Computed values

When Cd1 Pb2 Te3 in #164 is calculated with WC, the G$_{VRH}$ is 19.86 GPa, the polycrystalline Young's modulus (Hill) is 52.37 GPa, the elastic stiffness c11 is 74.55 GPa, the elastic stiffness c12 is 33.42 GPa, the elastic stiffness c13 is 38.22 GPa and the elastic stiffness c33 is 63.76 GPa.
In the lab, ZnS (F-43m) shows a shear modulus of 31.5 GPa (295 K, Voigt-Reuss-Hill average of measured elastic constants), a Young's modulus of 74.5 GPa (zinc blende), a C11 of 99.8 GPa (cubic (-43m), single crystal), a C12 of 67 GPa (cubic) and a C44 of 44.6 GPa (sphalerite, single crystal, 298 K). When cubic zinc monosulfide is calculated with DFT (PBEsol), the G$_{VRH}$ is 34.55 GPa, the polycrystalline Young's modulus (Hill) is 90.60 GPa, the elastic stiffness c11 is 107.9 GPa, the elastic stiffness c12 is 66.09 GPa and the elastic stiffness c44 is 48.40 GPa.
We ran DFT (PBEsol) on pyrite-type ruthenium(IV) sulfide in #205 and found that its G$_{VRH}$ is 132.4 GPa, its polycrystalline Young's modulus (Hill) is 324.7 GPa, its elastic stiffness c11 is 448.4 GPa, its elastic stiffness c12 is 71.72 GPa and its elastic stiffness c44 is 104.3 GPa.
We ran PET-OMat-S (machine-learned potential) on C1 Hf2 N2 Nb1 in #156 and found that its G$_{VRH}$ is 144.6 GPa, its polycrystalline Young's modulus (Hill) is 364.0 GPa, its elastic stiffness c11 is 435.0 GPa, its elastic stiffness c12 is 145.8 GPa, its elastic stiffness c13 is 176.2 GPa and its elastic stiffness c33 is 395.5 GPa.
When Al1 B3 N4 in #115 (under biaxial strain of -1.5% in the (100) plane) is calculated with DFT (PBEsol), the G$_{VRH}$ is 255.7 GPa, the polycrystalline Young's modulus (Hill) is 617.8 GPa, the strain energy is 8.450 meV/atom, the average in-plane stress (tensile positive) is -13.23 GPa and the Hill-averaged Poisson ratio is 0.208.
When rock-salt RbH in Fm-3m is calculated with DFT (PBEsol), the G$_{VRH}$ is 9.11 GPa, the polycrystalline Young's modulus (Hill) is 21.97 GPa, the elastic stiffness c11 is 28.14 GPa, the elastic stiffness c12 is 4.57 GPa and the elastic stiffness c44 is 7.67 GPa.
We ran DFT (PBEsol) on antifluorite dilithium selenide and found that its G$_{VRH}$ is 26.87 GPa, its polycrystalline Young's modulus (Hill) is 64.30 GPa, its elastic stiffness c11 is 68.31 GPa, its elastic stiffness c12 is 18.85 GPa, its elastic stiffness c44 is 28.39 GPa and its highest zone-center phonon frequency of the computed cell is 461.2 1/cm.
We ran PET-OMAD-S (machine-learned potential) on Pt2 Sc1 in #227 and found that its G$_{VRH}$ is 88.46 GPa, its polycrystalline Young's modulus (Hill) is 229.3 GPa, its elastic stiffness c11 is 270.5 GPa, its elastic stiffness c12 is 145.7 GPa, its elastic stiffness c44 is 111.8 GPa and its Hill-averaged Poisson ratio is 0.296.
We ran PET-OMat-S (machine-learned potential) on N3 Ta2 V1 in #187 and found that its G$_{VRH}$ is 215.1 GPa, its polycrystalline Young's modulus (Hill) is 528.6 GPa, its elastic stiffness c11 is 618.0 GPa, its elastic stiffness c12 is 170.2 GPa, its elastic stiffness c13 is 147.4 GPa and its elastic stiffness c33 is 767.6 GPa.
We ran PET-OMat-S+D3(BJ) (machine-learned potential) on In6S2Se3Te4 in Cm and found that its G$_{VRH}$ is 12.97 GPa and its polycrystalline Young's modulus (Hill) is 34.32 GPa.
When Ca2 N1 Sb1 Sr1 in #123 is calculated with DFT (PBE), the G$_{VRH}$ is 44.58 GPa, the polycrystalline Young's modulus (Hill) is 104.5 GPa, the highest zone-center phonon frequency of the computed cell is 303.5 1/cm, the Hill-averaged Poisson ratio is 0.173, the aggregate compressional wave velocity V$_P$ is 5.268 km/s and the transverse elastic wave velocity in the polycrystal is 3.314 km/s.
When chalcopyrite lithium gallium ditelluride in #122 is calculated with DFT (PBEsol), the G$_{VRH}$ is 12.40 GPa, the polycrystalline Young's modulus (Hill) is 32.63 GPa, the elastic stiffness c11 is 40.62 GPa, the elastic stiffness c12 is 20.05 GPa, the elastic stiffness c13 is 25.87 GPa and the elastic stiffness c33 is 41.50 GPa.
We ran DFT (PBEsol) on Sr4Te3Se in Pm-3m and found that its G$_{VRH}$ is 23.15 GPa, its polycrystalline Young's modulus (Hill) is 57.59 GPa, its highest zone-center phonon frequency of the computed cell is 140.7 1/cm, its SrSe–SrTe mixing energy (Fm$\bar{3}$m endmembers as reference) is 28.02 meV/atom, its Hill-averaged Poisson ratio is 0.244 and its aggregate compressional wave velocity V$_P$ is 3.751 km/s.
Experiment gives BN (cubic, F-43m) at ambient pressure a Young's modulus of 850 GPa (polycrystal, bulk, 100 nm indent depth, nanoindentation), a C11 of 820 GPa (298 K), a C12 of 190 GPa (298 K) and a C44 of 480 GPa. Experiment gives BN (zincblende, F-43m) at ambient pressure a shear modulus of 410 GPa (ceramic, resonance ultrasound spectroscopy with micromechanics correction). When zinc blende boron nitride (at a pressure of 10 GPa) is calculated with DFT (PBEsol), the G$_{VRH}$ is 406.4 GPa, the polycrystalline Young's modulus (Hill) is 923.3 GPa, the elastic stiffness c11 is 838.0 GPa, the elastic stiffness c12 is 215.2 GPa and the elastic stiffness c44 is 485.6 GPa.
Measurements on unstrained MgF2 (P42/mnm) find a shear modulus of 53.9 GPa and a C11 of 138 GPa (single crystal). Measurements on unstrained MgF2 (tetragonal, P42/mnm) find a Young's modulus of 117 GPa (ceramic), a C12 of 87 GPa (single crystal, 298 K) and a C13 of 61.5 GPa (single crystal, 298 K). We ran DFT (PBEsol) on rutile-type magnesium difluoride (constrained to the FeF$_2$ lattice) and found that its G$_{VRH}$ is 43.87 GPa, its polycrystalline Young's modulus (Hill) is 108.9 GPa, its elastic stiffness c11 is 106.8 GPa, its elastic stiffness c12 is 64.63 GPa and its elastic stiffness c13 is 39.77 GPa.
When Al4 Ir2 Ni1 Ru1 in #65 is calculated with SevenNet-0 (machine-learned potential), the G$_{VRH}$ is 42.34 GPa and the polycrystalline Young's modulus (Hill) is 118.7 GPa.
When C4 Cr1 Hf1 Nb2 in #160 is calculated with PET-OMat-S (machine-learned potential), the G$_{VRH}$ is 153.6 GPa, the polycrystalline Young's modulus (Hill) is 382.1 GPa, the elastic stiffness c11 is 450.8 GPa, the elastic stiffness c12 is 147.9 GPa, the elastic stiffness c13 is 159.7 GPa and the elastic stiffness c33 is 401.9 GPa.
When ordered AlP$_{0.5}$Sb$_{0.5}$ in #115 is calculated with PET-OMAD-S (machine-learned potential), the G$_{VRH}$ is 33.17 GPa, the polycrystalline Young's modulus (Hill) is 85.02 GPa, the elastic stiffness c11 is 116.0 GPa, the elastic stiffness c12 is 30.33 GPa, the elastic stiffness c13 is 48.90 GPa and the elastic stiffness c33 is 95.70 GPa.
We ran DFT (PBEsol) on ordered Hg$_{0.5}$Cd$_{0.5}$Se$_{0.5}$Te$_{0.5}$ in #25 and found that its G$_{VRH}$ is 14.00 GPa, its polycrystalline Young's modulus (Hill) is 38.14 GPa, its Hill-averaged Poisson ratio is 0.362, its aggregate compressional wave velocity V$_P$ is 3.075 km/s, its transverse elastic wave velocity in the polycrystal is 1.429 km/s and its θ$_D$ from the mean sound velocity is 151.8 K.
When smithsonite (zinc(II) carbonate) in #167 (at a pressure of 10 GPa) is calculated with PET-OMAD-S (machine-learned potential), the G$_{VRH}$ is 67.67 GPa, the polycrystalline Young's modulus (Hill) is 180.2 GPa, the elastic stiffness c11 is 329.9 GPa, the elastic stiffness c12 is 151.8 GPa, the elastic stiffness c13 is 124.6 GPa and the elastic stiffness c33 is 202.0 GPa.
When Li1 Pt2 in #227 is calculated with PET-OMAD-S (machine-learned potential), the G$_{VRH}$ is 81.13 GPa, the polycrystalline Young's modulus (Hill) is 207.5 GPa, the elastic stiffness c11 is 230.8 GPa, the elastic stiffness c12 is 119.3 GPa, the elastic stiffness c44 is 104.3 GPa and the Hill-averaged Poisson ratio is 0.279.
Experiment gives CdS (hexagonal, P63mc) a shear modulus of 15 GPa (293 K, polycrystal average from single-crystal data) and a Young's modulus of 42 GPa (293 K, polycrystal average from single-crystal data). We ran PET-OMAD-S (machine-learned potential) on CdS in P63mc and found that its G$_{VRH}$ is 16.40 GPa, its polycrystalline Young's modulus (Hill) is 45.10 GPa, its elastic stiffness c11 is 83.62 GPa, its elastic stiffness c12 is 52.94 GPa, its elastic stiffness c13 is 43.94 GPa and its elastic stiffness c33 is 93.60 GPa.
When ordered K$_{0.25}$Na$_{0.75}$MgSb in #107 is calculated with DFT (PBEsol), the G$_{VRH}$ is 14.71 GPa, the polycrystalline Young's modulus (Hill) is 37.47 GPa, the highest zone-center phonon frequency of the computed cell is 285.1 1/cm, the NaMgSb–KMgSb mixing energy (P4/nmm endmembers as reference) is 9.313 meV/atom, the Hill-averaged Poisson ratio is 0.274 and the aggregate compressional wave velocity V$_P$ is 3.729 km/s.
When CsAu in Pm-3m (at 3 GPa) is calculated with DFT (PBEsol), the G$_{VRH}$ is 10.53 GPa, the polycrystalline Young's modulus (Hill) is 28.29 GPa, the elastic stiffness c11 is 35.02 GPa, the elastic stiffness c12 is 27.53 GPa and the elastic stiffness c44 is 20.37 GPa.